Q: What does LDA (VWN) give for Li2HfCl6 (lithium hafnium chloride) (space group R-3) (uniaxial strain ∥ [11-20]: -3%)?
A: The computed min. direct gap is 4.128 eV.

Task: estimate the HSE06 result for Na2CdSiSe4 (space group I-42m).
Answer: computed min. direct gap 3.033 eV

Q: What does HSE06 give for CdI3 (space group C2) (+0.8% biaxial strain in the (100) plane)?
A: The computed min. direct gap is 2.859 eV and the 50th-percentile optical transition energy is 6.293 eV.

Q: What does GW (G₀W₀@r2SCAN) give for ScInAl2N4 (scandium indium aluminum nitride) (space group C2/m)?
A: The computed min. direct gap is 3.469 eV.

Task: estimate the WC result for Mg4ZnHgAs4 (magnesium zinc mercury arsenide) (space group P3m1) (uniaxial strain ∥ [0001]: -4.5%) (remark: doubtful: the gap is so narrow that the bands may be crossed or inverted).
Answer: computed min. direct gap 0.373 eV

Q: What does HSE06 give for AgAlS2 (silver aluminum sulfide) (space group P6_3/mmc)?
A: The computed min. direct gap is 2.886 eV.
Experiment gives AgAlS2 (chalcopyrite, I-42d) a band gap of 3.13 eV.

Q: What does DD-PBE0 give for Cs4Pt2S2TeSe (space group Cm) (at 6 GPa)?
A: The computed min. direct gap is 2.364 eV.

Q: What does MVS give for SnGeO4 (space group Cmmm) (+3% biaxial strain in the (001) plane)?
A: The computed min. direct gap is 1.867 eV.

Q: What does HSE06 give for K2NaIrH6 (potassium sodium iridium hydride) (space group Fm-3m) ((110) in-plane biaxial strain of +0.8%)?
A: The computed min. direct gap is 3.851 eV.

Task: estimate the MGGAC result for MoBr6 (molybdenum bromide) (space group R-3).
Answer: computed min. direct gap 0.530 eV

Task: estimate the LDA result for NaAlSnO4 (sodium aluminum tin oxide) (space group I-4).
Answer: computed min. direct gap 3.100 eV

Task: estimate the r2SCAN+rVV10 result for C8H2Cl4O4 (space group C2/m) (at 4.5 GPa).
Answer: computed min. direct gap 3.524 eV

Q: What does optB86b-vdW give for Mg4CdZnS6 (magnesium cadmium zinc sulfide) (space group P2/m) (at 2 GPa)?
A: The computed min. direct gap is 1.723 eV.

Q: What does r2SCAN+rVV10 give for Cs2Mg2SbBi (space group P4mm)?
A: The computed min. direct gap is 1.108 eV.

Q: What does r2SCAN+rVV10 give for ZrS2 (zirconium sulfide) (space group P6_3mc) ((0001) in-plane biaxial strain of +0.5%)?
A: The computed min. direct gap is 1.794 eV.

Task: estimate the HSE06 result for K2In2S3Te (space group C2) ((010) in-plane biaxial strain of -1%).
Answer: computed min. direct gap 2.806 eV, strain energy Es 0.910 meV atom⁻¹ and average in-plane stress (σxx + σyy)/2 (tensile > 0) -0.424 GPa

Q: What does HSE12 give for ZrAuAl intermetallic (space group F-43m)?
A: The computed min. direct gap is 1.016 eV.

Task: estimate the HSE06 result for HfSn4S7Se3 (space group P3m1).
Answer: computed min. direct gap 2.028 eV

Task: estimate the r2SCAN+D3(BJ) result for Al2S2ClBr (space group Cm).
Answer: computed min. direct gap 3.845 eV

Q: What does B3LYP give for CsIrS2 (cesium iridium sulfide) (space group P6_3/mmc)?
A: The computed min. direct gap is 2.733 eV.

Q: What does HSE12s+SOC give for Ga3AlN3Sb (space group Cm) (remark: doubtful)?
A: The computed min. direct gap is 0.524 eV.

Task: estimate the HSEsol result for Sn3GeSi6 (space group R3m) (+2.25% shear strain between [0001] and [11-20]).
Answer: computed min. direct gap 0.478 eV, strain energy Es 1.717 meV atom⁻¹ and shear stress 1.019 GPa

Task: estimate the LDA result for thiourea (CH4N2S) phase VI (at 4 GPa).
Answer: computed min. direct gap 2.875 eV

Task: estimate the TASK result for Sr3Ga2O6 (strontium gallium oxide) (space group R-3c).
Answer: computed min. direct gap 4.032 eV

Task: estimate the HSE06 result for MgGeAs2 (space group I-42d) (+2.4% biaxial strain in the (100) plane).
Answer: computed min. direct gap 1.392 eV, hole effective mass (harmonic mean over directions) 0.201 mₑ, strain energy Es 7.237 meV atom⁻¹ and average in-plane stress (σxx + σyy)/2 (tensile > 0) 1.949 GPa

Q: What does r2SCAN+D3(BJ)-ATM give for the (11-20) face of Na2Li2SrP2 (sodium lithium strontium phosphide) (space group R-3m) (6.6 Å slab)?
A: The computed min. direct gap is 1.046 eV.

Q: What does HSE06 give for Cd3Zn5S4Se4 (space group P3m1)?
A: The computed min. direct gap is 1.755 eV and the hole effective mass (harmonic mean over directions) is 0.444 mₑ.

Q: What does HSE06 give for scheelite-type PbWO4 (relaxed from C2/c)?
A: The computed min. direct gap is 4.553 eV.
As measured, PbWO4 (I41/a) has a band gap of 4.7 eV (thermoluminescence and photocurrent).

Task: estimate the LDA result for Mg3STe2 (space group Imm2).
Answer: computed min. direct gap 1.912 eV

Q: What does r2SCAN give for Sr2Mn2OTe2F2 (space group I4/mmm) (uniaxial strain ∥ [110]: -1%)?
A: The computed min. direct gap is 1.467 eV.

Task: estimate the r2SCAN+rVV10 result for Na2ClBr (space group R-3m).
Answer: computed min. direct gap 5.085 eV

Q: What does HSE06 give for the (100) face of CsClF2 (space group C2/m) (12.5 Å slab)?
A: The computed min. direct gap is 5.812 eV.